Task: estimate the r2SCAN + SOC result for HfZr$_{2}$Se$_{6}$ in P$\bar{3}$m1 (remark: The undoped crystal's own electrons and holes change the coefficient by 10 μV/K or more up to 10¹⁸ per cm³ at 600 K and up to 10¹⁹ at 900 K, and the second set's often at heavier doping and lower temperature too. Those values hang on the gap, and on giving electrons and holes the same relaxation time. r2SCAN usually makes a gap too narrow. HSE06 gives these bands a gap of 0.82 eV).
Answer: undoped Seebeck coefficient at room temperature 59 μV/K and undoped Seebeck coefficient at 600 K 24 μV/K

Task: estimate the r2SCAN result for Li$_{4}$As$_{2}$O$_{7}$ in P$\bar{1}$.
Answer: formation energy per atom -1.94 eV/atom

Task: estimate the PET-MAD-S 1.6+D3(BJ) (machine-learned potential) result for C$_{20}$H$_{14}$N$_{2}$S$_{6}$ in P2$_{1}$/c (at 4.5 GPa).
Answer: wavenumber of the lowest-lying optical phonon at the Brillouin zone centre (negative if imaginary) 48.07 cm^-1

Task: estimate the r2SCAN result for Ca$_{4}$NF$_{5}$ in Immm (at 600 K).
Answer: 100 × F$_{cubic}$/F$_{harmonic}$ at classical thermal displacements 27, Γ$_{4ph}$ as a percentage of Γ$_{total}$ for heat-carrying phonons 20 and tunnelling contribution as a percentage of thermal conductivity 26

Q: What does r2SCAN+rVV10 give for hexagonal MoTe$_{2}$(0001) on a trigonal CaMg$_{2}$N$_{2}$(0001) substrate?
A: The work per unit area to separate the interface into two free surfaces is 0.571 J m⁻², the shortest distance across the interface is 3.04 Å and the interfacial dipole is 0.789 eV.

Task: estimate the r2SCAN result for ZnSc$_{12}$N$_{13}$ in I4/m.
Answer: magnetization M 0.02 Bohr magnetons per atom

Task: estimate the rSCAN result for L21 FeCo$_{2}$Ga (+1.5% uniaxial strain along [111]).
Answer: calculated energy band gap 0.00 eV
As measured, unstrained FeCo2Ga (Fm-3m) has a band gap of 0 eV (metallic, no gap).

Q: What does r2SCAN give for Co$_{2}$CuGe$_{2}$ in Pmma?
A: The Co 3d projected DOS at the Fermi level (states/eV per Co atom) is 0.66, the Cu 3d projected DOS at the Fermi level (states/eV per Cu atom) is 0.092, the Ge 4s projected DOS at the Fermi level (states/eV per Ge atom) is 0.030 and the Ge 4p projected DOS at the Fermi level (states/eV per Ge atom) is 0.22.

Task: estimate the r2SCAN result for ScRhTe in F-43m.
Answer: ΔE(VB1–VB2) 0.00 eV

Q: What does r2SCAN give for In$_{5}$Ga in Cmmm?
A: The Bader partial charge averaged over In sites is 0.03 e and the Bader partial charge averaged over Ga sites is -0.14 e.

Q: What does HSEsol give for RbCoF$_{3}$ in Pm$\bar{3}$m (remark: the highest polar mode's)?
A: The TO phonon frequency at Γ is 394 cm^-1.

Task: estimate the r2SCAN+rVV10 result for C$_{28}$H$_{30}$O$_{2}$S$_{2}$ in P$\bar{1}$ (at 4 GPa).
Answer: calculated minimum direct energy gap 0.688 eV